Simulation summary

tetragonal CoTi3 (I-42m) by r²SCAN → energy above hull 83 meV/atom, cohesive energy 4.82 eV/atom, states at Fermi level 1.04 per eV per atom, unenhanced Sommerfeld coefficient 9.76 mJ/(mol K²), density 5.53 g/cm³
monoclinic MgMn4S8Zn (C2/m) by r²SCAN → energy above hull 80 meV/atom, cohesive energy 3.79 eV/atom, states at Fermi level 0.07 per eV per atom, unenhanced Sommerfeld coefficient 2.4 mJ/(mol K²), density 3.62 g/cm³
orthorhombic CaCu2P4 (Fddd) by r²SCAN → energy above hull 35 meV/atom, cohesive energy 3.84 eV/atom, states at Fermi level 0.13 per eV per atom, unenhanced Sommerfeld coefficient 2.17 mJ/(mol K²), density 3.95 g/cm³
LaIr3Rh2 (P6/mmm) by PBEsol+DMFT → electronic heat capacity coefficient γ 18.090 mJ/(mol K²)
monoclinic Al2Y8Zn (C2/m) by r²SCAN → energy above hull 51 meV/atom, cohesive energy 3.99 eV/atom, states at Fermi level 0.80 per eV per atom, unenhanced Sommerfeld coefficient 20.6 mJ/(mol K²), density 4.48 g/cm³
tetragonal IrNi5Rh2 (I4/mmm) by PBEsol+DMFT → electronic heat capacity coefficient γ 55.528 mJ/(mol K²)
monoclinic Cu4Sc2Zn3 (C2/m) by r²SCAN → energy above hull 52 meV/atom, cohesive energy 3.36 eV/atom, states at Fermi level 0.48 per eV per atom, unenhanced Sommerfeld coefficient 10.08 mJ/(mol K²), density 6.88 g/cm³
monoclinic LaO2SeY (P2_1/m) by r²SCAN → vibrational entropy (50 K) 14.0 J/(mol K), vibrational entropy (100 K) 44.5 J/(mol K), vibrational entropy (200 K) 98.5 J/(mol K), vibrational entropy (298 K) 139.0 J/(mol K), vibrational entropy (600 K) 219.5 J/(mol K), vibrational entropy (1000 K) 281.5 J/(mol K)
hexagonal Ba7Cl2F12 (P-6) by r²SCAN → vibrational entropy (50 K) 76 J/(mol K), vibrational entropy (100 K) 237 J/(mol K), vibrational entropy (200 K) 512 J/(mol K), vibrational entropy (298 K) 701 J/(mol K), vibrational entropy (600 K) 1054 J/(mol K), vibrational entropy (1000 K) 1319 J/(mol K)
rock-salt CaS by r²SCAN → vibrational entropy (50 K) 2.6 J/(mol K), vibrational entropy (100 K) 14.0 J/(mol K), vibrational entropy (200 K) 38.0 J/(mol K), vibrational entropy (298 K) 55.6 J/(mol K), vibrational entropy (600 K) 89.0 J/(mol K), vibrational entropy (1000 K) 114.2 J/(mol K); vs measured: standard entropy = 56.5 J/(mol K) (298.15 K, evaluated compilation)
glassy Mo72Ti16Y12 by r²SCAN (remark: a learned potential made the glass; some cells are partly ordered) → states at Fermi level 0.92 per eV per atom, bare Sommerfeld coefficient 2.6 ×10⁻⁴ k_B/K per atom
orthorhombic Ag4Sc11Zn9 (Cmmm) by r²SCAN → energy above hull 59 meV/atom, cohesive energy 3.20 eV/atom, states at Fermi level 0.72 per eV per atom, unenhanced Sommerfeld coefficient 40.6 mJ/(mol K²), density 5.55 g/cm³
trigonal Al2Co2NiRu (P3m1), under 7.5 GPa by PBEsol+DMFT → electronic heat capacity coefficient γ 30.954 mJ/(mol K²)
rhombohedral Ag6Ga8Zn (R-3) by r²SCAN → energy above hull 77 meV/atom, cohesive energy 2.70 eV/atom, states at Fermi level 0.29 per eV per atom, unenhanced Sommerfeld coefficient 10.1 mJ/(mol K²), density 7.88 g/cm³
tetragonal HfRu2Sb (P4/mmm) by PBEsol+DMFT → electronic heat capacity coefficient γ 3.612 mJ/(mol K²)
MnAuZn (I4mm) by r²SCAN → energy above hull 35 meV/atom, cohesive energy 2.94 eV/atom, states at Fermi level 0.21 per eV per atom, unenhanced Sommerfeld coefficient 1.53 mJ/(mol K²), density 11.18 g/cm³, formation energy with spin-orbit coupling -0.250 eV/atom